First-principles data

HSE06 + SOC gives n-type carriers in monoclinic Ca2HfSnO6 [P21/c] a (PF/τ)_max (300 K) of 9.1 ×10¹⁰ W/(m K² s), a (PF/τ)_max (600 K) of 30 ×10¹⁰ W/(m K² s) and a (PF/τ)_max (900 K) of 53 ×10¹⁰ W/(m K² s). r2SCAN gives monoclinic Ba3BiO6 [P21/c] a C46 of 2.3 GPa. r2SCAN predicts that Ti2TaNi2Al5 [P4/mbm] has an electron occupation of the 3p subshell per aluminum atom of 2.4 and an occupied Al 3p band centre relative to E_F of -3.93 eV. r2SCAN+rVV10 predicts that monoclinic Cm(NO3)(SO4)·3H2O [P21/m] has a conduction-band effective mass of 5.60 mₑ. r2SCAN gives tetragonal LiCe2CuO2Te2 [P-4m2] an EFG asymmetry (Te) of 0.47. r2SCAN with HSE06 band edges predicts that Er_Sr in trigonal SrMgZnF6 [P-31c] has a zero-phonon line (ZPL) for hole capture at q = 0 of 6.32 eV, a Franck-Condon shift d_FC for capture of a hole by a center of charge 0 of 2.68 eV, a mean energy of the phonons coupled to hole capture by a centre of charge 0 of 38 meV, a S (Huang–Rhys, lower bound) for h⁺ capture at q = 0 of 70.3, a classical hole capture barrier (q = 0) of 1.23 eV and a PL peak position for radiative hole capture by the 0 charge state of 3.64 eV. r2SCAN predicts that tetragonal BaCu8P4 [I4/m] has a ρλ product along the least favorable axis of 32.8 ×10⁻¹⁶ Ω m². r2SCAN gives Li5GaO4 [Pbca] a VB1–VB2 splitting of 0.00 eV. r2SCAN gives orthorhombic SrSnS3 [Pnma] a lattice vibrational free energy at 50 K of 34 meV per atom, a lattice vibrational free energy at 100 K of 30 meV per atom, a lattice vibrational free energy at 200 K of 12 meV per atom, a lattice vibrational free energy at 298 K of -16 meV per atom, a lattice vibrational free energy at 600 K of -145 meV per atom and a lattice vibrational free energy at 1000 K of -375 meV per atom. r2SCAN gives rhombohedral Rh3Cu5 [R-3m] a magnetic moment of 0.1 μ_B/atom. PBEsol gives monoclinic Nb2MnSe4 [C2/m] (spins ferromagnetic) a DOS near E_F (about ±0.4 eV) of 0.507 states/eV per atom, a DOS spin polarization near E_F of 12.60 % and a largest atomic spin magnetic moment of 3.697 μ_B. r2SCAN + SOC predicts that electrons in ZrCu2P2 [P-3m1] (remark: The undoped crystal's own electrons and holes change the coefficient by 10 μV/K or more up to 10²¹ per cm³ at 300 K, up to 10²¹ at 600 K and up to 10²¹ at 900 K, and the second set's often at heavier doping and lower temperature too. Those values hang on the overlap, and on giving electrons and holes the same relaxation time. r2SCAN can close a real gap. HSE06 gives these bands no gap) has a thermopower at 600 K for a doping level of 1e+18 cm⁻³ of -3 μV K⁻¹, a thermopower at 600 K for a doping level of 1e+19 cm⁻³ of -3 μV K⁻¹, a thermopower at 600 K for a doping level of 1e+20 cm⁻³ of -4 μV K⁻¹ and a thermopower at 600 K for a doping level of 1e+21 cm⁻³ of -8 μV K⁻¹. r2SCAN predicts that tetragonal MgTi2FeIr2Al2 [P-4m2] has an electric field gradient V_zz at Mg of 0.19 ×10²¹ V/m², an EFG asymmetry (Mg) of 0.00, a Mg quadrupolar coupling constant C_Q (absolute value) of 0.904 MHz, a frequency of the uppermost Mg NQR line of 0.271 MHz, an electric field gradient V_zz at Ti of -1.61 ×10²¹ V/m² and an EFG asymmetry (Ti) of 0.79. r2SCAN gives Zr2PdPtAl2 [P-6m2] (remark: metallic, and in good metals electrons carry most of the heat) a Wiedemann–Franz estimate of the electron thermal conductivity in PBEsol at 300 K of 18 W/m·K, a bulk-to-shear modulus ratio of 2.96, a v_l of 4.90 km/s, a shear wave velocity of 2.36 km/s, a mean sound velocity v_m of 2.66 km/s, a Debye temperature θ_D of 306 K and a κ_L,min of 0.80 W/m·K. r2SCAN gives the (0 1 0) surface plane of monoclinic Sr2SnMoO6 [P21/c] (top layer a half layer of O, then a half layer of O and Sr2SnMoO2) a m_loc of the uppermost Mo sites of 0.00 μ_B. r2SCAN+rVV10 predicts that Ca3Sb4 [Fdd2] has a density of states at the Fermi level of 0.23 per eV per atom. r2SCAN gives YPd5As [P4/mmm] a volume-normalized absorption cross section of a small nanosphere in water (400–700 nm) of 17 μm²/μm³ and a volume-normalized absorption cross section of a small nanosphere in water (700–1350 nm) of 3.0 μm²/μm³. r2SCAN predicts that Zn2Si2AsP3 [C2] (at 300 K) has a cubic force at classical thermal amplitudes (% of harmonic) of 15, a percent 4-phonon contribution to τ⁻¹ of heat-carrying phonons of 6 and a percentage contribution of tunneling to thermal conductivity of 0.00. r2SCAN+rVV10 predicts that orthorhombic WAlO4 [Cmmm] has an atomic volume of 10 Å³/atom. In the lab, WAlO4 (C2/m) shows a volume of 9.78 Å³/atom (diffraction). PBEsol predicts that monoclinic Sr2Ca2Mg2P2BiSb [Cm] (remark: doubtful) has a static dielectric constant κ of 17. PBEsol predicts that rhombohedral SrB2HfO6 [R-3c] (on the lattice of BaB2HfO6) has a computed bandgap energy of 5.0 eV. PBEsol predicts that tetragonal Y3Zn [P4/mmm] has a ⟨ρλ⟩ (orientational average) of 16.93 10⁻¹⁶ Ω m², a (ρλ)_ab of 14.59 10⁻¹⁶ Ω m², a ρλ along the c-axis of 24.95 10⁻¹⁶ Ω m², a ν (Hill average) of 0.243, a longitudinal acoustic velocity (polycrystalline average) of 4.149 km/s and a S-wave velocity of the polycrystalline material of 2.419 km/s. DD-PBE0 gives monoclinic Cu2CdSiS2Se2 [C2] a computed bandgap energy of 1.7 eV. r2SCAN predicts that tetragonal CaCu2Al2 [I4/mmm] has a real part ε_1 of the complex permittivity for 633 nm light of -17 and an ε″(633 nm) of 13. HSE06 gives monoclinic Rb2Zn2ThSeS4 [C2/m] a computed minimum direct energy gap of 2.02 eV and a computed E_g^SOC of 2.00 eV. r2SCAN predicts that tetragonal Zr2NiZn [P4/mmm] has a Zr 4d partial density of states at the Fermi level per eV per Zr atom of 0.78, a Ni 3d partial density of states at the Fermi level per eV per Ni atom of 0.54 and a Zn 3d partial density of states at the Fermi level per eV per Zn atom of 0.008. r2SCAN predicts that monoclinic Li2RuCdH6 [Cm] has an atomic volume of 13 Å³/atom. r2SCAN gives Y2RuAuAl4 [Amm2] a width of the hyperbolic region of 0.00 eV and an average interband dielectric loss factor ε″ over the 800–2500 nm band of 31. r2SCAN gives orthorhombic ZnMnAlS4 [Imma] (at 300 K) a cutoff frequency for 50% of the phonon heat transport of 60 cm⁻¹ and a cutoff frequency for 90% of the phonon heat transport of 155 cm⁻¹. r2SCAN+U predicts that monoclinic Li4Cu3Mn(PO4)4 [Pm] has an atomic volume of 10 Å³/atom. MVS predicts that triclinic Hg4Se3S [P-1] has a direction-averaged hole mass m_h (harmonic mean) of 0.719 mₑ and a median energy of optical transitions of 5.108 eV. mTASK predicts that orthorhombic Au2HgSiS2Se2 [Fmm2] (remark: doubtful) has a direction-averaged hole mass m_h (harmonic mean) of 0.172 mₑ.